Calculations on BeRuTi2 (P4/mmm) with PET-OMAD-S (machine-learned potential) yield a mean linear thermal expansivity at 300 K of 8.749 10⁻⁶/K, a Gruneisen gamma at 300 K of 1.576, a C<sub>p</sub>(300 K) of 88.44 J/(mol K) and a standard entropy at 298.15 K of 98.64 J/(mol K).
Calculations on orthorhombic Ba<sub>4</sub>O<sub>10</sub>Ti<sub>3</sub> (Fmm2, #42) with r²SCAN+rVV10, harmonic, at constant volume yield a r2SCAN harmonic phonon heat capacity at 298 K of 347 J/(mol K).
With PBEsol+DMFT, we obtain for C40 TiSi2 (P6222) (at 3 GPa) a Sommerfeld coefficient of 3.183 mJ/(mol K²). When TiSi2 (face-centred orthorhombic, Fddd) at ambient pressure is measured, the Sommerfeld coefficient is 3.36 mJ/(mol K²) (single crystal, low-temperature heat capacity).
With r2SCAN meta-GGA, we obtain for Sr3Mg4Sn4 (Immm) an E above hull of 0.0 meV/atom, a cohesive energy of 2.90 eV/atom, an electronic DOS g(E<sub>F</sub>) of 0.13 per eV per atom, an unrenormalized Sommerfeld coefficient γ<sub>0</sub> of 3.4 mJ/(mol K²), a mass per unit volume of 4.44 g/cm³ and a formation energy with SOC of -0.603 eV/atom.
Calculations on orthorhombic Ba<sub>2</sub>Pd<sub>2</sub>Sr (Immm, #71) with r2SCAN meta-GGA yield an E above hull of 60 meV/atom, a cohesive energy of 3.27 eV/atom, an electronic DOS g(E<sub>F</sub>) of 0.51 per eV per atom, an unrenormalized Sommerfeld coefficient γ<sub>0</sub> of 6.05 mJ/(mol K²) and a mass per unit volume of 5.39 g/cm³.
Calculations on hexagonal Laves phase CaMg<sub>2</sub> with r2SCAN meta-GGA yield a constant-volume heat capacity at 50 K of 20.1 J/(mol K), a constant-volume heat capacity at 100 K of 49.2 J/(mol K), a constant-volume heat capacity at 200 K of 66.6 J/(mol K), a constant-volume heat capacity at 298 K of 71.1 J/(mol K), a constant-volume heat capacity at 600 K of 73.8 J/(mol K) and a constant-volume heat capacity at 1000 K of 74.4 J/(mol K). Experiment gives CaMg2 (P63/mmc) a heat capacity of 74.94 J/(mol K) (polycrystal, 300 K, differential scanning calorimetry).
Calculations on the (101) surface plane of tetragonal Mo<sub>4</sub>Si<sub>3</sub>V (I4/mcm, #140) (thickness t = 4.3 Å) with PBEsol+DMFT yield a Sommerfeld coefficient of 14.064 mJ/(mol K²).
With r²SCAN+rVV10, we obtain for amorphous Ta54Si30Al8La8 oxide (remark: a learned potential made the glass) a vibrational entropy at 300 K of 2.25 k_B per atom and a ZPVE of 81.2 meV/atom.
Calculations on rhombohedral CaNi<sub>9</sub>Y<sub>2</sub> (R-3m, #166) with r2SCAN meta-GGA yield an E above hull of 22 meV/atom, a cohesive energy of 4.61 eV/atom, an electronic DOS g(E<sub>F</sub>) of 0.69 per eV per atom, an unrenormalized Sommerfeld coefficient γ<sub>0</sub> of 19.4 mJ/(mol K²) and a mass per unit volume of 7.30 g/cm³.
With r²SCAN+rVV10, we obtain for monoclinic Ba<sub>4</sub>NS (C2/m, #12) an E above hull of 93 meV/atom, a cohesive energy of 3.84 eV/atom, an electronic DOS g(E<sub>F</sub>) of 0.69 per eV per atom, an unrenormalized Sommerfeld coefficient γ<sub>0</sub> of 9.84 mJ/(mol K²) and a mass per unit volume of 4.20 g/cm³.
Calculations on tetragonal Ba<sub>4</sub>P<sub>2</sub>Sb (I-42d, #122) with r²SCAN+rVV10 yield an E above hull of 85 meV/atom, a cohesive energy of 3.89 eV/atom, an electronic DOS g(E<sub>F</sub>) of 1.00 per eV per atom, an unrenormalized Sommerfeld coefficient γ<sub>0</sub> of 16.52 mJ/(mol K²), a mass per unit volume of 4.90 g/cm³ and a formation energy with SOC of -1.214 eV/atom.
Calculations on tetragonal Co<sub>13</sub>La<sub>6</sub>Tl (I4/mcm, #140) with r2SCAN meta-GGA yield an E above hull of 15 meV/atom, a cohesive energy of 4.44 eV/atom, an electronic DOS g(E<sub>F</sub>) of 0.68 per eV per atom, an unrenormalized Sommerfeld coefficient γ<sub>0</sub> of 32.0 mJ/(mol K²), a mass per unit volume of 7.86 g/cm³ and a formation energy with SOC of -0.091 eV/atom.